First-principles data

According to r2SCAN+rVV10, the Y₂BiO₂(103) [I4/mmm]/InGaP₂(100) [P4̄m2] [zincblende (110)] interface has a smallest cross-interface atomic separation of 2.25 Å and an interface dipole (ID) of -1.24 eV. According to DFT (r2SCAN), K2Ti(IO3)6 [R-3] (at 600 K) has a phonon frequency below which 50% of the heat is carried for a grain size of 100 nm of 42 1/cm and a phonon frequency below which 90% of the heat is carried for a grain size of 100 nm of 321 1/cm. According to N12, MoO₅P [C2/c] has a formation energy per atom of -2.08 eV/atom. At the DFT (r2SCAN) level, Ir-193 Mossbauer data on Ba₅Ir₂ [C2/c] shows an Ir Mössbauer isomer shift with respect to iridium metal of 2.35 mm/s. At the r2SCAN+rVV10 level, Bi₂Te₃ (dibismuth tritelluride) [C2/m] shows a minimum Bi–Te interatomic distance of 2.95 Å. According to r2SCAN+rVV10, the (101̄0) facet of ordered CdSe₀.₅S₀.₅ [P3m1] (CdSe termination above CdS, from the bulk band edges) has a surface ionization potential (IP) of 6.13 eV. According to r2SCAN+rVV10, amorphous C38Si24B20N18 at 3.048 g/cm³ (remark: a learned potential made the glass; this method failed its lab check; its conductivities tend to be low) has a harmonic (Allen-Feldman) thermal conductivity at 100 K of 0.504 W/m-K, a harmonic (Allen-Feldman) thermal conductivity at 150 K of 0.868 W/m-K, a harmonic (Allen-Feldman) thermal conductivity at 200 K of 1.17 W/m-K, a harmonic (Allen-Feldman) thermal conductivity at 250 K of 1.40 W/m-K, a harmonic (Allen-Feldman) thermal conductivity at 400 K of 1.82 W/m-K and a harmonic (Allen-Feldman) thermal conductivity at 500 K of 1.96 W/m-K. According to r2SCAN and r2SCAN+rVV10, K2ZnTe2 [Ibam] has a highest LO frequency of the IR-active modes of 185 1/cm. At the DFT (r2SCAN) level, Cu₂LaO₅Sr [P4/mmm] shows a TN of 221 K, a mean-field transition temperature TMF of 439 K, a Weiss temperature of -209 K, a magnon bandwidth of 432 meV, a maximum magnon velocity of 48 km s⁻¹ and a smallest spin wave velocity of 34 km s⁻¹. According to DFT (r2SCAN), B₃Ba₄KO₉ [Ama2] has a r²SCAN energy gap without spin-orbit interaction of 4.47 eV. At the DFT (r2SCAN) level, Cu₂S₄SiSr [I4̄2m] shows a calculated direct band gap of 1.724 eV. In experiments on Cu2S4SiSr (P31), the smallest direct gap is 3.4 eV (powder, diffuse reflectance). At the DFT (r2SCAN) level, Ti₅Si₃(0001)/Si(111) interface with Al substituted for Si (1.95×10¹⁴ per cm²) (remark: another sort of site lies lower; an idealized interface; this method failed its lab check) shows a barrier height for electrons (ΦB,n) of 0.59 eV and a hole Schottky barrier height of 0.19 eV.